First-principles data

| Formula | Symmetry | System | measured | Method | Remark | Result |
|---|---|---|---|---|---|---|
| SnS | P42/mmc | - | - | r²SCAN | - | N(E) within ~0.2 eV of E_F 0.502 states/eV per atom; avg. Fermi velocity v_F 4.767 10⁵ m/s |
| Ca2PI | R-3m | - | volume = 29.75 Å³/atom (diffraction) | PBEsol | - | mean atomic volume 29 Å^3/atom |
| BiSr3NaO6 | R-3c | -1.2% uniaxial strain parallel to [1-100] | - | PBE0@PBE | - | calculated minimum direct band gap 4.188 eV |
| LiBSe2 | P3m1 | - | - | SevenNet-l3i5 (machine-learned potential) | - | lowest zone-center optical phonon frequency (negative if imaginary) 81.93 cm⁻¹ |
| AuPd | I41/amd | - | - | r²SCAN | - | smallest principal value of the phonon-limited resistivity tensor at 300 K 3.34 μΩ cm; resistivity anisotropy ρ_max/ρ_min 1.23; r2SCAN electron-phonon resistivity at 77 K in the Ziman approximation 0.66 μΩ cm; r2SCAN relative temperature coefficient of the electron-phonon resistivity, d(ln ρ)/dT, at 300 K 0.35 % per K; Drude relaxation time at 300 K (r2SCAN) 62.4 fs; intraband plasma energy at the r2SCAN level 4.70 eV |
| Co2KTe2 | I4/mmm | double counting: fixed, kelvin: 600 | - | PBEsol+DMFT at 600 K with a fixed double counting | - | magnetic-ion share of the DMFT DOS at the gap edge where that share is smaller (0 if gapless or if a wide band sets the gap) 0.0 % |
| CuCsO | Cmcm | - | - | PBEsol | without LO-TO splitting | highest optical phonon frequency at Γ 623 cm⁻¹ |
| AlB2-type TaB2 | P6/mmm | at 8 GPa | TaB2 (P6/mmm) at ambient pressure: band gap = 0 eV (metallic, no gap) | PBEsol | - | calculated bandgap 0.0 eV |
| V2Cs2O5 | I213 | - | - | a learned potential, which relaxed it where DFT didn't | - | relaxed volume (MLIP only) 20.16 Å^3/atom; MLIP formation energy of the MLIP-relaxed structure -2.308 eV per atom; ML-predicted energy above hull at the ML-relaxed geometry 148 meV atom⁻¹ |
| TiSrGeO5 | Cc | - | TiSrGeO5 (P21/c): volume = 12.75 Å³/atom (diffraction) | r²SCAN | - | mean atomic volume 13 Å^3/atom |
| MoF3 | Pm-3m | - | MoF3 (distorted ReO3 type, R-3c): ordered moment = 3 μB (for Mo) | HSE06 | - | maximum local magnetic moment 1.71 μB; saturation magnetic polarisation J_s 0.00 T; energy change from FM to the most stable non-FM ordering -136 meV per magnetic atom |
| Y2MnFeO6 | P21/c | - | - | r²SCAN | the magnetic order is undecided | maximum local magnetic moment 3.76 μB; saturation magnetic polarisation J_s 0.10 T; modulus of the electron spin polarization P(E_F) 100 %; energy change from FM to the most stable non-FM ordering -134 meV per magnetic atom |
| ordered TaNiGe0.125Si0.875 | Pm | - | - | r²SCAN | - | shear elastic modulus 71 GPa; modulus of elasticity 193 GPa |
| Ti3Cu2Si3 | Cmcm | - | - | PBE | - | mass density 5.18 g/cc; formation energy ΔE_cp relative to the most competing phases 40 meV atom⁻¹; atomisation energy per atom 5.14 eV per atom; total density of states (TDOS) at E_F 0.58 per eV per atom |
| ordered InSe0.5S0.5 | R3m | (0001) biaxial strain, ε = +0.75% | - | HSE06@PBE | doubtful: the step to a band edge, which was taken from another method's bands, may not hold here | calculated bandgap 0.7 eV |
| CeLa2O5 | R-3m | - | - | r²SCAN | - | mass density 6.76 g/cc; formation energy ΔE_cp relative to the most competing phases 10 meV atom⁻¹; atomisation energy per atom 6.94 eV per atom |